Simulation summary

Within hybrid DFT (HSE06), AuCu5 in P-62m (on the lattice of AuZn5) is found to have a lowest zone-center optical phonon frequency (negative if imaginary) of 70.69 cm-1.
Within DFT (r2SCAN), Nb2Co5Ir in Amm2, orthorhombic (remark: metallic, and in good metals electrons carry most of the heat) is found to have an electronic thermal conductivity from the Wiedemann–Franz law at 300 K of 51 W m⁻¹ K⁻¹, a ratio of bulk modulus to shear modulus of 2.03, a longitudinal sound velocity of 5.57 km/s, a transverse speed of sound of 3.03 km/s, a mean sound velocity v_m of 3.38 km/s, a θ_Debye of 432 K and an amorphous limit of the lattice thermal conductivity of 1.2 W m⁻¹ K⁻¹.
Zr5NiZn4 in P4/mmm, tetragonal (+0.8% biaxial strain in the (001) plane) was studied in DFT-PBEsol, where its strain-induced change in total energy equals 0.598 meV atom⁻¹ and its mean in-plane stress (negative in compression) equals 0.707 GPa.
CaCu2V2O8 in P21/c, monoclinic was studied in DFT (r2SCAN), where its electron density-of-states effective mass equals 9.4 m_e, its effective DOS N_c (T = 300 K) equals 7.2e+20 cm^-3, its energy separation to the next conduction band of the same spin equals 0.00 eV, its effective hole mass equals 21 m_e, its hole density-of-states effective mass equals 12 m_e and its VB effective density of states at 300 K equals 1e+21 cm^-3.
Fe3Ir in Immm, orthorhombic was studied in DFT (r2SCAN), where its real part of the dielectric function at 633 nm equals -1.2 and its ε_2 at 633 nm equals 22.
Within r²SCAN+rVV10, ordered Mg0.25Cd0.75Se in P-43m, cubic is found to have a modulus of rigidity of 15.0 GPa, a modulus of elasticity in tension of 41.1 GPa, a Poisson's ratio ν of 0.37, a ρ_calc of 5.06 g/cm³, a bulk modulus −V(∂P/∂V) of 53.0 GPa and an A_U of 1.3.
MoPd9Cu2 in P4/mmm was studied in DFT (r2SCAN), where its average net Bader charge per Mo atom equals 1.09 e, its average net Bader charge per Pd atom equals -0.18 e and its average net Bader charge per Cu atom equals 0.28 e.
Experimentally, CaZnOS (P63mc) has an optical gap of 4.5 eV (the peak of the host exciton's band, not its onset, at 10 K, by luminescence excitation spectroscopy, on a powder). Within hybrid DFT (HSE06), CaZnOS in P63mc, hexagonal is found to have a calculated direct band gap of 4.04 eV.
P21/c Pt5Se4(001) on Amm2 BaTiO3(010) was studied in r²SCAN+rVV10, where its shortest nearest-neighbor distance across the interface equals 2.19 Å and its interface dipole equals 0.81 eV.
La3IrSb in Pnma, orthorhombic was studied in r²SCAN+rVV10, where its mean Bader atomic volume of lanthanum equals 25.1 Å³, its mean Bader atomic volume of iridium equals 33.8 Å³ and its mean Bader atomic volume of antimony equals 42.7 Å³.
Bi2GeO5 in Cmc21 was studied in DFT (r2SCAN), where its rms displacement u_rms of O along [100] at T = 298 K equals 0.114 Å, its rms displacement u_rms of O along [010] at T = 298 K equals 0.107 Å and its rms displacement of O along c at 298 K equals 0.103 Å.
PbZn5Te6 in P3m1 was studied in DFT-PBEsol, where its calculated E_g (direct) equals 1.124 eV.
V5RhZn2 in P-4m2, tetragonal was studied in DFT-PBEsol (remark: doubtful), where its ρ(300 K) equals 110.7 μΩ-cm.
NiCuIn4 in P4/mmm (at 1.5 GPa) was studied in hybrid DFT (HSE06), where its lowest zone-center optical phonon frequency (negative if imaginary) equals 74.78 cm-1.
Ca incorporated on the In sublattice (Ca_In) in c-In2O3 (site 24d at 0.28 0 0.25, in the growth that favours it most) was studied in r²SCAN with HSE06 band edges (remark: further charges may be stable), where its formation energy with the Fermi level at midgap equals 1.64 eV.
Within HSE06 + SOC, positive charge carriers (holes) in ordered In0.125Al0.875N in Cm, monoclinic is found to have a maximum S²σ/τ at 300 K of 17 ×10¹⁰ W/(m K² s), a maximum S²σ/τ at 600 K of 42 ×10¹⁰ W/(m K² s) and a maximum S²σ/τ at 900 K of 55 ×10¹⁰ W/(m K² s).
Within r²SCAN+rVV10, Ca3Bi2O(021) surface in Cmcm, orthorhombic is found to have a WF of 3.94 eV.
Within DFT (r2SCAN), SrZrPd2Sb2 in P-3m1, trigonal is found to have an average interband dielectric loss factor ε″ over the 800–2500 nm band of 9.0.
Within hybrid DFT (HSE06), AgCu2TeSe in P21/m, monoclinic is found to have a calculated band gap with SOC of 0.00 eV.
Within DFT (r2SCAN), YAlIrO6 in P-31c, trigonal is found to have an average self-force constant of Y of 163 N/m, an average self-force constant of Al of 288 N/m, an average self-force constant of Ir of 792 N/m and an average self-force constant of O of 236 N/m.
Within r²SCAN with HSE06 band edges, a F interstitial (F_i) in cuspidine (Ca4Si2O7F2) is found to have a ZPL of the conduction-band-to-defect transition (initial charge state 0) of 4.17 eV, a Franck-Condon shift d_FC for capture of an electron by a center of charge 0 of 1.99 eV, an average vibrational quantum for electron capture by a centre of charge 0 of 70 meV, a lower limit on the Huang–Rhys factor for electron capture by a center of charge 0 of 28.3, a classical barrier for nonradiative electron capture in the 0 charge state of 0.60 eV and a luminescence peak if a centre of charge 0 captures an electron radiatively of 2.19 eV.
Within DFT (r2SCAN), Fe3Cu5 in P21/m is found to have a formation energy from the elements of 0.02 eV/atom.
V6MnRu in Amm2, orthorhombic was studied in DFT (r2SCAN), where its (ρλ)_max (worst transport axis) equals 9.90 ×10⁻¹⁶ Ω m² and its current spin polarisation P equals -17 %.
Ta2CTe2 in P-3m1, trigonal was studied in r²SCAN+rVV10, where its CIELAB lightness equals 68, its CIELAB a* equals 8, its CIELAB b* equals -7 and its chroma in the CIE L*a*b* colour space equals 11.